Q: What does DFT (r2SCAN) give for ε-Mn4N?
A: The B0 is 136 GPa.

Task: estimate the DFT (r2SCAN) result for tetragonal Sr2Pt4InSn3 (#115).
Answer: Pt–Sn nearest-neighbor distance 2.63 Å, Pt–In nearest-neighbor distance 2.72 Å and Sr–Pt nearest-neighbor distance 3.49 Å

Q: What does r²SCAN+rVV10 give for KCrTeSe (F-43m)?
A: The D_calc is 4.83 g cm⁻³, the E_hull (compound itself excluded from the hull) is 82 meV per atom and the E_coh is 3.36 eV per atom.

Task: estimate the r²SCAN+rVV10 result for trigonal YHf2N3 (#164).
Answer: modulus of elasticity in shear 173 GPa and Young's modulus 420 GPa

Q: What does DFT (r2SCAN) give for orthorhombic SrY2S4 (#62) (300 K)?
A: The 3rd-order/2nd-order force ratio in percent for thermal displacements with classical statistics is 17, the four-phonon percentage of the total scattering rate of heat-carrying phonons is 11 and the wave-like tunneling share of κL in percent is 10.

Q: What does DFT (r2SCAN) give for tetragonal K2AlF5 (#123)?
A: The low-frequency dielectric constant is 5.

Q: What does DFT (r2SCAN) give for ZnH2Se2O8 (P21/c) (at 300 K)?
A: The CV per unit volume is 2.22 MJ/(m³ K).

Q: What does DFT (r2SCAN) give for tetragonal ScHfZr2O (#123)?
A: The interband imaginary permittivity ε″ at 3 eV is 11 and the interband imaginary permittivity ε″ at 5 eV is 7.1.

Q: What does a dielectric-dependent hybrid + spin-orbit coupling give for the interface of KxNa1−xTaO3 (x = 0.5) with YAlxSc1−xO3 (x = 0.5), coherently strained to (001)-oriented SrTiO3 (remark: this method failed a lab check: barrier for electrons)?
A: The conduction band offset Ec(YAl0.5Sc0.5O3) − Ec(K0.5Na0.5TaO3) is 2.832 eV.

Task: estimate the r²SCAN+rVV10 result for cubic NaCl (110) covered by cubic SiGe (110), coincidence cell 2.
Answer: interfacial work of separation 0.414 J/m^2, shortest distance across the interface 2.25 Å and interfacial dipole shift 1.48 eV

Q: What does DFT (r2SCAN) give for tetragonal BaZnGaAl2 (#107)?
A: The ρλ along the worst axis is 30.2 ×10⁻¹⁶ Ω m².

Q: What does r²SCAN+rVV10 with HSE06 band edges give for cubic BN (110) with a tetragonal CuAlS2 (110) overlayer?
A: The valence band offset Ev(CuAlS2) − Ev(BN) is 1.40 eV and the conduction band offset Ec(CuAlS2) − Ec(BN) is -1.25 eV.

Task: estimate the DFT (r2SCAN) result for tetragonal Hf2Hg (#139).
Answer: calculated band gap in the presence of spin-orbit coupling 0.00 eV

Q: What does PET-OMAD-S (machine-learned potential) give for tetragonal MoCu3 (#123)?
A: The atomic volume is 12 A^3/atom.

Task: estimate the DFT (r2SCAN) result for hexagonal Hf6GeBi2 (#189).
Answer: perceptual lightness L* 82, a* -8, b* coordinate in CIELAB colour space 13 and C* value in CIELAB color space 15

Q: What does DFT (r2SCAN) give for ScNi2Si3 (I4/mmm)?
A: The vibrational free energy at 50 K is 48 meV per atom, the vibrational free energy at 100 K is 47 meV per atom, the vibrational free energy at 200 K is 36 meV per atom, the vibrational free energy at 298 K is 16 meV per atom, the vibrational free energy at 600 K is -84 meV per atom and the vibrational free energy at 1000 K is -275 meV per atom.

Q: What does strained cells' stresses (r²SCAN+rVV10) give for tetragonal AgAlTe2 (#122) (temperature: 600, bands: hse06, carriers: holes, doping: 19)?
A: The longitudinal modulus used as AMSET input is 73 GPa.

In the lab, Mn3O4 (I41/amd) shows a Curie-Weiss temperature of -663 K (fitted between 500 and 600 K, from the magnetic susceptibility, on a polycrystal).
Task: estimate the HSE06 fit to orders result for tetragonal Mn3O4 (#141) (transition: Néel).
Answer: Curie–Weiss temperature ΘCW from a spin-model fit to HSE06 energies of magnetic orders -332 K

Q: What does r²SCAN+U give for Ruddlesden-Popper BaLa2Fe2O7?
A: The B0 is 159 GPa.

Q: What does DFT (PBEsol) give for the (100) surface of SrPdAgSi2 (I-4m2) (6.5 Å film)?
A: The work function φ is 3.9 eV.

Q: What does r²SCAN with HSE06 band edges give for a native Lu interstitial in monoclinic LuY3O6 (#5) (at the chemical potential limit most favorable to the defect) (remark: further charges may be stable)?
A: The ΔEf(q = +3) with the Fermi energy at the VBM is -8.32 eV, the ΔEf(q = +2) with the Fermi energy at the VBM is -4.35 eV, the ΔEf(q = +1) with the Fermi energy at the VBM is 0.14 eV and the ΔEf(q = 0) with the Fermi energy at the VBM is 4.54 eV.

Task: estimate the r²SCAN+rVV10 result for amorphous Al54B46 oxide (remark: a learned potential made the glass; this method failed its lab check; its conductivities tend to be low).
Answer: Allen–Feldman thermal conductivity κAF at T = 600 K 1.21 W/m·K

Task: estimate the rev-vdW-DF2 result for GdPdBi (F-43m).
Answer: atomic volume 25 A^3/atom

Task: estimate the r²SCAN+U result for trigonal BaNbV2O8 (#164).
Answer: electronic density of states at the Fermi level N(EF) 0.15 per eV per atom

Task: estimate the r²SCAN shifted to the HSE06 gap result for orthorhombic K2ZrTiO5 (#36).
Answer: lowest photon energy with direct absorption coefficient α_dir ≥ 1 μm⁻¹ 5.35 eV, calculated offset of the absorption onset above the band gap 0.03 eV, lowest photon energy with direct absorption coefficient α_dir ≥ 10 μm⁻¹ 5.58 eV, direct absorption coefficient at 589 nm 0.00 per μm and photovoltaic efficiency limit of a 0.5 μm film from direct optical transitions 0.0 %

Task: estimate the hybrid DFT (HSE06) result for rhombohedral Ba2EuTaO6 (#148).
Answer: high-frequency dielectric constant 4.15, refraction index 2.04, linear birefringence 0.016, reflectance in the transparent region below the gap 0.117 and high-frequency polarizability α∞ 18.9 Å³ per formula unit

Q: What does r²SCAN+rVV10 give for monoclinic Np2SnCl8 (#12)?
A: The E_above_hull is 67 meV per atom, the E_coh is 4.27 eV per atom, the D_calc is 4.97 g cm⁻³ and the spin-orbit-corrected formation energy per atom is -2.056 eV per atom.

Task: estimate the DFT (r2SCAN) result for rhombohedral PtB (#166).
Answer: unscreened free-electron (Drude) plasma energy 3.93 eV, smallest principal value of unscreened ħω_p 2.41 eV, percentage of solar radiation absorbed by an opaque slab 48 %, fraction of daylight transmitted by a 10-nm-thick film 31 % and mean imaginary dielectric constant ε₂ due to interband transitions at wavelengths of 800 to 2500 nm 26

Q: What does r²SCAN+rVV10 give for LaMg3Sb3 (R-3) (at 600 K)?
A: The upper cut-off frequency enclosing 50% of the integrated spectral thermal conductivity κ(ω) for 100 nm grains is 41 cm^-1 and the upper cut-off frequency enclosing 90% of the integrated spectral thermal conductivity κ(ω) for 100 nm grains is 96 cm^-1.

Task: estimate the r²SCAN+rVV10 result for Hf2BCl2 (R-3m).
Answer: ⟨q_Bader⟩(Hf) 1.84 e, ⟨q_Bader⟩(B) -2.22 e and ⟨q_Bader⟩(Cl) -0.73 e

Q: What does DFT (r2SCAN) give for rhombohedral Ca4Pt2Au (#166)?
A: The C11 is 87.1 GPa, the C12 is 43.4 GPa, the C13 is 40.5 GPa, the C33 is 81.3 GPa, the C44 is 30.1 GPa and the C14 is 4.7 GPa.

Q: What does r²SCAN+rVV10 with HSE06 band edges give for a Li atom occupying a Zn lattice site in orthorhombic CsTbZnSe3 (#63) (at the chemical potential limit most favorable to the defect) (remark: further charges may be stable)?
A: The ΔHf (EF = E_VBM + Eg/2) is -0.45 eV.